Computed values

[r2SCAN] As8 Mg3 Si4 Zn1 [No. 1]: volume = 23.0 Å³ per atom
[r²SCAN with HSE06 band edges] Ga1 La1 O4 Sr1 [No. 107], O vacancy defect (VO), site 4b at 0 0.5 0.15 (remark: further charges may be stable): zero phonon line (hole capture at charge +1) = 3.16 eV, mean phonon energy (hole capture at charge +1) = 50 meV, emission peak if radiative (hole capture at charge +1) = 2.09 eV
[HSE06 with spin–orbit coupling] InGaAs (In content 75%)/InAlAs (In content 50%) heterojunction, (001) orientation, at the in-plane lattice constant of InP: electron barrier from the first layer into the second = 0.643 eV, hole barrier from the first layer into the second = 0.337 eV, computed first layer's gap = 0.448 eV, computed second layer's gap = 1.43 eV
[r2SCAN] Cs2 F7 Hg2 Rb1 [No. 139]: mean Bader basin volume (Cs) = 35.6 Å³, mean Bader basin volume (Rb) = 26.7 Å³, mean Bader basin volume (Hg) = 17.4 Å³, mean Bader basin volume (F) = 16.1 Å³
[r2SCAN] Al1 Co4 Hf1 [No. 216]: field gradient Vzz (Hf) = 0.00 ×10²¹ V/m², field gradient Vzz (Co) = -4.88 ×10²¹ V/m², field gradient's asymmetry (Co) = 0.00, quadrupole coupling size (Co) = 49.6 MHz, highest NQR line (Co) = 10.6 MHz, field gradient Vzz (Al) = 0.00 ×10²¹ V/m²
[r²SCAN+rVV10] Br6 I1 Nb3 S1 [No. 156]: energy above hull = 3 meV/atom, cohesive energy = 4.20 eV/atom, density = 5.33 g/cm³, formation energy with spin-orbit coupling = -1.128 eV/atom
[r²SCAN with spin–orbit coupling] Na₃VO₂(HIO₆)·5H₂O [No. 2]: valence spin splitting = 0.00 meV, valence spin splitting coefficient α = 0.00 eV Å, conduction spin splitting = 0.00 meV, conduction spin splitting coefficient α = 0.00 eV Å
[PBEsol] Mo3Ru2Ni [P-6m2]: volume = 13.9 Å³ per atom
[r²SCAN+U] Ca2 Fe3 O8 [No. 2], neutral Ca vacancy defect (VCa), Ca-rich: change of net moment = 0.0 μB
[r²SCAN+rVV10] C8H8N2O [P-1]: volume = 8.8 Å³ per atom; vs expt.: volume 9.66 Å³/atom (293 K, diffraction)
[r²SCAN+rVV10 with HSE06 band edges] Sb2Te2S [R-3m], interstitial H: transition level above valence band (+1/0) = 0.46 eV, transition level below conduction band (+1/0) = 0.00 eV
[r²SCAN+rVV10] Mg1 Ru6 V5 [No. 71], (001) surface, 12.6 Å film: work function = 4.96 eV
[r2SCAN] Nb4Zn5 [I4/mmm]: volume = 16.0 Å³ per atom
[r2SCAN] Hg1 Pb2 Sn2 Te5 [No. 44]: lowest optical phonon at the zone centre (negative if imaginary) = -27.73 cm⁻¹
[r²SCAN+U with the gap of HSE06, with independent particles] pyrochlore Lu₂V₂O₇ [No. 227]: film's extinction coefficient k at 248 nm = 0.72, film's refractive index n at 248 nm = 2.63
[r2SCAN] Ga2 Ge1 Ni3 [No. 187], spin-orbit: if heavy: resistivity at 300 K of a square wire 8 nm wide in r2SCAN, with any correction for spin-orbit coupling = 7.7 μΩ cm